| Compound | Space group | Case | Functional | Remark | Result | measured |
|---|---|---|---|---|---|---|
| LaRuSiH | P4/nmm | - | r2SCAN meta-GGA | - | density 6.55 g/cm^3; energy above the convex hull of competing phases 7 meV/atom; E_coh 5.16 eV atom⁻¹; DOS at E_F 0.30 per eV per atom | - |
| NaB2F7 | C2/c, #15 | - | r²SCAN+rVV10 | - | calculated band gap E_g 9.19 eV | - |
| NaZr2N3 | Immm | - | DFT (PBEsol) | without LO-TO splitting | top zone-centre optical mode 612 cm⁻¹ | - |
| Cu2BiYS4 | Pm, #6 | - | r2SCAN meta-GGA | - | mean atomic volume 20.9 Å³ per atom | - |
| 2H graphite (C) | - | biaxially strained by +0.5% in the (0001) plane | DFT-LDA | - | ΔE vs. the undeformed cell 1.673 meV/atom; ⟨σ_∥⟩ (tension positive) 6.343 GPa | - |
| Tl3K2I5 | C2/m, #12 | - | HSE06 hybrid DFT | - | calculated band gap E_g 3.29 eV | - |
| Mn2CaN2 | P-3m1, #164 | - | r²SCAN+rVV10 | - | calculated smallest valence-to-conduction band separation at the same k-point 0.49 eV | - |
| MnLiP | P4/nmm, #129 | - | r²SCAN+rVV10 | - | density 3.18 g/cm^3; energy above the convex hull of competing phases -78 meV/atom; E_coh 3.63 eV atom⁻¹ | density 3.05 g/cm³ (MnLiP type, measured density) |
| Al2GaP3 | I-4m2, #119 | - | DFT-LDA | - | directional harmonic mean hole mass ⟨1/m_h*⟩⁻¹ 0.296 mₑ | - |
| NiDy2As2 | P6_3/mmc, #194 | - | PBEsol, Reuss's bound at 300 K | - | PBEsol Reuss bulk modulus K_R at 300 K 101 GPa | - |
| epsilon-ZrH2 | - | - | DFT (PBEsol) | - | ab-plane electron-phonon resistivity at 300 K 12.88 μΩ·cm; ρ_c (phonon-limited, 300 K) 12.26 μΩ·cm; electron-phonon coupling constant λ 0.185; electron mean free path at 300 K 16.54 nm | - |
| Mg3NF3 | Pm-3m, #221 | - | r2SCAN meta-GGA | - | mean atomic volume 10.6 Å³ per atom | volume 10.71 Å³/atom (diffraction) |
| InIrS | P21/c | - | r2SCAN meta-GGA | - | density 10.16 g/cm^3; energy above the convex hull of competing phases 154 meV/atom; E_coh 4.48 eV atom⁻¹ | - |
| BaB2Se4 | Cccm | - | DFT (PBE) | - | mean atomic volume 25.4 Å³ per atom | - |
| VMoO5 | P4/n | - | HSE06+D3 | - | largest atom-resolved magnetic moment 0.66 μB; J_s 0.00 T; magnetic energy difference ΔE = E_other − E_FM (lowest-energy other order) -10 meV per magnetic atom | ordered moment 0.41 μB (for V, 2 K, neutron powder diffraction) |
| NaLiSi2 | C2/c | - | DFT-LDA | - | density 1.82 g/cm^3 | - |
| Sn4Rh7Fe5 | I222, #23 | - | DFT (PBE) | - | net spin moment 1.04 μ_B/atom | - |
| La2O2Se | I4/mmm, #139 | temperature: 300 | Boltzmann equation in PET-MAD, on a structure that the potential relaxed and DFT didn't | - | ratio of coherences' conductivity κ_C to total lattice thermal conductivity at 300 K (Boltzmann equation, machine-learned force field) 1 %; fraction of the scattering of heat-carrying phonons arising from four-phonon (4ph) processes at 300 K in a Boltzmann transport calculation with a machine learning interatomic potential (MLIP) 12 %; phonon mean free path at 50% cumulative lattice thermal conductivity at 300 K (BTE, machine-learning potential) 21.3 nm | - |
| TcMgSi | P4/nmm, #129 | - | a learned potential, quasi-harmonic to first order, on a structure that the potential relaxed and DFT didn't | - | mean linear thermal expansivity at 300 K calculated with a machine-learned force field (MLFF) 8.3 ppm/°C; linear thermal expansivity α averaged over 300–1000 K with a machine-learned force field 9.1 ppm/°C; mean Grüneisen constant at 300 K using a machine-learned force field 1.30; α_V K_T (300 K, ML potential) 2.87 MPa/K; axial thermal expansivity along a at T = 300 K using a machine-learned force field 6.0 ppm/°C; linear thermal expansion coefficient along the b axis at 300 K from a machine-learned potential 6.0 ppm/°C | - |
| AlInBeTe4 | I-4, #82 | - | HSEsol | - | calculated smallest valence-to-conduction band separation at the same k-point 1.90 eV; density 5.31 g/cm^3 | - |
| Na2CuSbBr6 | R3 | - | r²SCAN+rVV10 | - | calculated band gap E_g 2.22 eV | - |
| TbS2 | P2_1/c, #14 | - | DFT (PBEsol) | - | PBEsol bandgap without the f bands for the valence state in the Hubbard-I approximation 0.0 eV | - |
| Ca2O3(BrO3)3 | P1 | - | DFT (PBEsol) | - | calculated smallest valence-to-conduction band separation at the same k-point 2.04 eV | - |
| Os2WV2Si | Cmmm, #65 | - | r2SCAN meta-GGA | - | density 14.19 g/cm^3; energy above the convex hull of competing phases 76 meV/atom; E_coh 6.68 eV atom⁻¹; DOS at E_F 0.39 per eV per atom | - |